{"formula": "InHg2AgTe4", "sg": "I-42m, No. 121", "case": "point defect Al_Hg, substitution level 1/8", "xc": "r²SCAN+SOC", "remark": "doubtful: it includes the strain energy of another functional's geometry", "energy of substitution [eV]": -0.16}
{"formula": "SnAl4Cu15", "sg": "P4/mmm, No. 123", "xc": "DFT (r2SCAN)", "ρλ figure of merit along the worst transport axis [×10⁻¹⁶ Ω m²]": 10.6}
{"formula": "Hg2AsO4F", "sg": "C2/c, No. 15", "case": "point defect H_i", "xc": "r²SCAN with HSE06 band edges", "E(0/1+) - E_VBM [eV]": 2.18, "E_CBM - E(0/1+) [eV]": 0.03}
{"formula": "Mg2BaSi2O7", "sg": "C2/c, No. 15", "case": "+1.5% (001) biaxial strain", "xc": "PET-MAD-S 1.6 (machine-learned potential)", "volume per atom [Å³ per atom]": 13.4, "measured": "unstrained Mg2BaSi2O7 (C2/c): volume 13.19 Å³/atom (diffraction)"}
{"formula": "BePo", "sg": "F-43m, No. 216", "xc": "HSE06+D3", "calculated minimum direct band gap [eV]": 2.87, "calculated electronic band gap E_g with SOC included [eV]": 1.22, "density ρ [g/cm3]": 7.67, "E_hull (compound itself excluded from the hull) [meV atom⁻¹]": -86, "measured": "density 7.3 g/cm³ (sphalerite)"}
{"formula": "amorphous Al21Si15.8O63.2", "xc": "DFT (r2SCAN)", "remark": "a learned potential made the glass", "static dielectric constant": 6.125}
{"formula": "La4Ba2SO7", "sg": "R3m, No. 160", "xc": "HSE06+BSE", "remark": "doubtful", "lowest direct exciton binding energy [eV]": 0.545, "refractive index at λ = 589 nm from the Bethe–Salpeter equation": 2.135}
{"formula": "SnAgCu4", "sg": "F-43m, No. 216", "xc": "DFT (r2SCAN)", "absorption cross section per particle volume (C_abs/V) for a small sphere immersed in water, 400 to 700 nm [μm²/μm³]": 16, "absorption cross section per particle volume (C_abs/V) for a small sphere immersed in water, 700 to 1350 nm [μm²/μm³]": 4.8}
{"formula": "MgSc2S4(100) [Fd-3m]/MgS(100) [Fm-3m] heterojunction, fit 2", "xc": "r²SCAN+rVV10 with HSE06 band edges", "E_v(MgSc2S4) - E_v(MgS) [eV]": -0.602, "E_c(MgSc2S4) - E_c(MgS) [eV]": -1.83}
{"formula": "Al3FeSr", "sg": "Pm-3m, No. 221", "xc": "DFT (r2SCAN)", "reflectance at a wavelength of 450 nm [%]": 47, "reflectance at a wavelength of 550 nm [%]": 48, "reflectance at a wavelength of 633 nm [%]": 45, "reflectance at a wavelength of 650 nm [%]": 44}
{"formula": "ZnBi2O6", "sg": "P42/mnm, No. 136", "xc": "DFT (r2SCAN)", "Re(ε) at 633 nm": 6.4, "optical dielectric constant (imaginary part, 633 nm)": 2.8}
{"formula": "NdRhO3(011) [Pnma]/TiO2(100) [P42/mnm] heterojunction", "xc": "r²SCAN+rVV10 with HSE06 band edges", "remark": "4f levels left out", "E_v(NdRhO3) - E_v(TiO2) [eV]": 1.71, "E_c(NdRhO3) - E_c(TiO2) [eV]": 0.597}
{"formula": "NbHf", "sg": "P4/nmm, No. 129", "xc": "DFT (r2SCAN)", "spectral width of the hyperbolic regime [eV]": 0.00, "absorptive part ε_2 of the interband dielectric function averaged from 800 to 2500 nm": 41}
{"formula": "VInSe2", "sg": "P-6m2, No. 187", "xc": "DFT (r2SCAN)", "lowest Γ-point phonon frequency excluding acoustic modes (imaginary reported as negative) [cm⁻¹]": 22.78}
{"formula": "double perovskite SmSr2SbO6", "case": "point defect La_Sr, in the growth limit that most favours this defect", "xc": "r²SCAN with HSE06 band edges", "formation energy (charge +1, Fermi level at VBM) [eV]": -2.99, "formation energy (charge -1, Fermi level at VBM) [eV]": 6.58}
{"formula": "TlVO2(SO4)·3H2O", "sg": "P21", "xc": "DFT (r2SCAN)", "m_e* [m0]": 5.40}
{"formula": "GaIn4AsSb4", "sg": "R3m, No. 160", "case": "neutral point defect V_Sb (site 2 of 4), 30-site supercell, all Δμ = 0 relative to the elemental phases", "xc": "hybrid DFT (HSE06)", "remark": "doubtful: it includes the strain energy of another functional's geometry", "E_f [eV]": 2.64}
{"formula": "OsSbTe", "sg": "P21/c, No. 14", "case": "negative charge carriers (e⁻)", "xc": "HSE06 with spin–orbit coupling", "peak thermoelectric power factor per relaxation time at 300 K for a thermopower magnitude of 100 μV/K or more [×10¹⁰ W/(m K² s)]": 5.4}
{"formula": "AuCsTe3", "sg": "C2/c, No. 15", "xc": "r²SCAN+rVV10", "[101] hole mass [m0]": 0.25, "hole effective mass along the b axis [m0]": 0.92, "m_h* at 8° from [10−1] [m0]": 1.7}
{"formula": "CrK4Cl6", "sg": "P4/mnc, No. 128", "xc": "r²SCAN+U+rVV10", "θ_CW [K]": -1.6}
{"formula": "C23H16S", "sg": "P-1", "xc": "r²SCAN+rVV10", "C 2p orbital occupancy per atom": 3.1, "H 1s orbital occupancy per atom": 0.7, "centre of gravity of the occupied H 1s states with respect to the top of the valence band [eV]": -6.08, "S 3p orbital occupancy per atom": 4.0, "centre of gravity of the occupied S 3p states with respect to the top of the valence band [eV]": -3.79}
{"formula": "Ti4Pt4GeSi3", "sg": "I-42m", "xc": "PET-OMAD-S (machine-learned potential)", "lowest Γ-point phonon frequency excluding acoustic modes (imaginary reported as negative) [cm⁻¹]": 103.5, "κ_l,avg (300 K) [W/mK]": 21.62, "phonon thermal conductivity perpendicular to the c-axis at 300 K [W/mK]": 22.97, "lattice thermal conductivity in the c direction at 300 K [W/mK]": 18.91, "mean κ_lat of the monoisotopic crystal at T = 300 K [W/mK]": 22.16}
{"formula": "Y3BiS6", "sg": "R-3", "case": "at 600 K", "xc": "r²SCAN+rVV10", "κ_L,a [W/mK]": 1.7, "κ_L along b [W/mK]": 1.7, "κ_L,c [W/mK]": 1.7}
{"formula": "Al5Pd3Sr", "sg": "Cmcm, No. 63", "xc": "DFT (r2SCAN)", "strontium 4d density of states at the Fermi energy per eV per strontium atom": 0.46, "palladium 4d density of states at the Fermi energy per eV per palladium atom": 0.17, "aluminum 3p density of states at the Fermi energy per eV per aluminum atom": 0.35}